strontium yttrium tantalate (Sr<sub>2</sub>YTaO<sub>6</sub>) in Fm-3m by r2SCANh → calculated band gap 4.91 eV; vs lab value: Sr2YTaO6 (P21/c): optical gap 4.7 eV (at room temperature, from the onset of optical absorption)
AgIn<sub>2</sub>AsS<sub>2</sub> in I-4m2 by HSE06 with spin-orbit coupling → calculated band gap 0.76 eV
CdZn3Hg2S5Se in Cm, +2.4% biaxial strain in the (001) plane by HSE → calculated band gap 1.37 eV
TiRuO<sub>4</sub> in Cmmm by HSE → calculated band gap 1.43 eV
Ba2TeO5 in P-1, no spin by r2SCANh → calculated band gap 4.30 eV
C<sub>9</sub>H<sub>12</sub>O<sub>4</sub> in P1 by HSE → calculated band gap 4.55 eV
silicon carbide (SiC) in P-3m1 by LDA (remark: doubtful) → calculated band gap 1.11 eV; vs lab value: SiC (6H, P63mc): band gap 3.02 eV
Mg2LaZnAs3 in P63/mmc, on the lattice of Mg2LaZnP3 by HSE → calculated band gap 0.83 eV
CrNi<sub>12</sub>Pt<sub>3</sub> in P4/mmm by r²SCAN → calculated band gap 0.00 eV
Hg<sub>2</sub>BC<sub>2</sub> in I4/mmm by r²SCAN → calculated band gap 0.00 eV
Sc<sub>6</sub>As<sub>2</sub>PSe<sub>3</sub> in C2/m, uniaxially strained by +2.4% along [100], zero transverse strain by HSE03 → calculated band gap 0.00 eV
anti-ReO3 copper nitride, biaxial ε<sub>∥</sub> = +2.4%, (110) plane by HSE → calculated band gap 0.91 eV; vs lab value: unstrained Cu3N (Pm-3m): band gap 1.75 eV
ordered Ta<sub>0.5</sub>Nb<sub>0.5</sub>VCr in Imm2 by WC → calculated band gap 0.00 eV
Li<sub>2</sub>PbPdCl<sub>8</sub> in P-1 by HSE → calculated band gap 1.49 eV
Au<sub>2</sub>SiTe<sub>3</sub> in Cm by HSE → calculated band gap 0.00 eV
HfV<sub>2</sub>B<sub>6</sub> in P6/mmm by HSE12 → calculated band gap 0.00 eV
Hf<sub>4</sub>PtGa in P4/mcc by r²SCAN → calculated band gap 0.00 eV
In<sub>5</sub>P<sub>8</sub>S<sub>5</sub> in C2 by DD-RSH-CAM with spin-orbit coupling → calculated band gap 1.31 eV
MnFeCl<sub>5</sub> in C2/c by HSE → calculated band gap 1.81 eV
Na<sub>2</sub>AmSe<sub>3</sub> in C2/m by r2SCAN+rVV10 → calculated band gap 0.00 eV
MgIn<sub>2</sub>HfO<sub>6</sub> in R3 by HSE → calculated band gap 4.18 eV
Cu2S in P-3m1 by HSE06+D3 → calculated band gap 0.00 eV; vs lab value: Cu2S (phase not stated): band gap 1.2 eV (0 K)
VPtSe3Te in Pm, sheet, 1 layer by rVV10 → calculated band gap 0.00 eV
C<sub>18</sub>H<sub>17</sub>N<sub>3</sub>O<sub>2</sub> in P-1 by HSE → calculated band gap 3.21 eV